Compound; Symmetry; System; observed; Method; Remark; Static dielectric constant κ
β-Ga2Se3; Cc; +3% biaxial strain in the (010) plane; -; r²SCAN; -; 10.8
As2Te2O9; Cc; -; -; r²SCAN; -; 16.3
Sm2Co(SO4)2(TeO3)2; P-1; -; -; r²SCAN+U and HSE06; -; 8.2
Lu2C3N6; R-3c; -0.8% uniaxial strain along [1-100]; -; r²SCAN; -; 8.4
YSbF8; P21/m; -; -; r²SCAN; -; 6.0
Al3BN4; P-43m; +0.5% (110) biaxial strain; -; r²SCAN; -; 9.8
ordered Mg0.25Cd0.75Se0.25Te0.75; Amm2; -; -; GGA-PBEsol; doubtful; 11.9
CsRbBr2F2; I4mm; -; -; GGA-PBEsol; -; 9.5
copper platinum sulfide CuPt2S4; P2/m; -; -; r²SCAN; -; 17.9
rock-salt BaO; -; -; static permittivity 34 (rocksalt); r²SCANh; -; 51.8
ordered Ba0.5Sr0.5CuSF; P4mm; under +3.6% shear between [110] and [001]; -; GGA-PBEsol; -; 13.5
strontium phosphide SrP3; C2/m; -; -; r²SCAN; -; 14.7
MgCdZn2O4; I-42m; -; -; GGA-PBEsol; doubtful; 9.6
beta-CdP2; -; -; -; HSEsol; -; 9.8
YIn(PO4)2; I-4m2; -; -; r²SCAN; -; 9.3
TlHCl; I4/mmm; -; -; r²SCAN; -; 11.2
ordered Ba0.25Sr0.75ClBr; I4mm; -; -; GGA-PBEsol; -; 8.3
Cs2GeP2; Ibam; -; -; r²SCAN; -; 9.8
ordered BeHg0.5Zn0.5Se2; Cm; under +5.4% shear between [100] and [010]; -; r²SCAN; -; 11.3
iron chromium oxide FeCrO3; R-3; -; -; r²SCAN+U and HSE06; -; 15.4
gadolinium aluminum oxide Gd4Al4O11; Pm; -; -; r²SCAN and PBEsol; -; 24.6
ordered ZnSe0.4S0.4Te0.2; Imm2; -; -; r²SCAN; -; 9.5
gadolinium oxide Gd2O3; C2/m; -; Gd2O3 (Ia-3): static permittivity 17; r²SCAN, with HSE06's ε∞; -; 24.4
In2SiF6; Fmmm; -; -; r²SCAN and r²SCAN+rVV10; -; 14.8
DySI; Pmmn; -; -; r²SCAN and r²SCAN+rVV10; -; 9.2
silver aluminum tin telluride AgAlSnTe4; I-4; -; -; r²SCAN and r²SCAN+rVV10; -; 11.9
Ba4AsBr2Cl3; Imm2; -; -; GGA-PBEsol; -; 11.0
CaHOF; R3m; -; -; r²SCAN+D4; -; 5.1
orthorhombic CuTa2O6; Pmmm; -; -; r²SCAN and HSE06; -; 66.4
Ag2GaBTe4; I-4; -; -; r²SCAN; doubtful; 12.1
monoclinic Gd2SiO5; -; -; -; GGA-PBEsol; -; 15.9
kyawthuite (BiSbO4); C2/c; -; static permittivity 19.3 (powder, microwave dielectric measurement); GGA-PBEsol; -; 22.3